Formula	Space group	System	Method	Mean atomic volume [Å3/atom]	lab value
C11H17NO3	#1	-0.75% [001] uniaxial strain	rVV10	8	unstrained C11H17NO3 (P1): volume 8.79 Å³/atom (150 K, diffraction)
Ge4SSe3	#166	-	PET-MAD-S 1.6 (machine-learned potential)	22	-
BaNi2P4	Immm	-	r2SCAN	18	-
HfNbSc14	#38	-	r2SCAN	24	-
As3In6NP2	#156	+2% (0001) biaxial strain	PBEsol	26	-
HfSe2	#186	-	optB88-vdW	26	-
O4SrW	#125	-	r²SCAN+rVV10	14	-
BrF71Se12	#1	-	optB86b-vdW	14	-
Cs2In2O16Te6	#2	-	r2SCAN	18	volume 17.95 Å³/atom (298 K, diffraction)
Ru5Si4Ta	#123	-	SOGGA	13	-
rock salt NZr	#225	-	PET-MAD (a learned potential that was trained on r²SCAN), at its own relaxed structure and not DFT's	12	volume 11.99 Å³/atom (diffraction)
ClCsHORb	#1	+0.75% (001) biaxial strain	GAM	29	-
β-BeO	-	-3% [100] uniaxial strain	Tersoff (force field)	8	unstrained BeO (P42/mnm): volume 6.97 Å³/atom (diffraction)
SnTe	#166	+0.75% (0001) biaxial strain	r²SCAN+rVV10	34	unstrained SnTe (Fm-3m): volume 31.45 Å³/atom (diffraction)
BaGd2Te4	Pnma	-	r²SCAN+rVV10	36	volume 35.64 Å³/atom (diffraction)
HfO4Si	#141	-	r²SCAN+SOC	11	volume 10.73 Å³/atom (diffraction)
BrCa4ISTe	#10	-	r2SCAN	29	-
AlO3Sc	#33	-	r2SCAN	11	AlO3Sc (Pnma): volume 9.30 Å³/atom (293 K, diffraction)
CsCu2PtCl8	R-3	-	r²SCAN+rVV10	25	-
Fe8HfMg3	#160	-	r2SCAN	14	-
CsO8S2Sb	#147	-	rev-vdW-DF2	17	-
C16H12N2O8PtS4	#2	-	r²SCAN+rVV10	11	volume 11.49 Å³/atom (173 K, diffraction)
BiIn2Sb	#122	-	r²SCAN+rVV10	36	-
Ca2LaNbO6	#146	at p = 8 GPa	optB88-vdW	14	-
AgIn3Y8	#186	-	r2SCAN	28	-
In2LaPdPt	#129	-	r2SCAN	23	-
F8Na6Sr	#148	-	PET-MAD-S 1.6 (machine-learned potential)	14	-
Cu4Ga3Sc2	#64	-	r2SCAN	15	-
Ag3AsF8	#21	-	r²SCAN+rVV10	16	-
Cl2LiO4Sb3	#38	-	PBEsol	16	-
Li2Na4PSb	#38	-	PET-OMat-S (machine-learned potential)	24	-
VNb2Rh3	P4/mmm	-	SevenNet-l3i5 (machine-learned potential)	15	-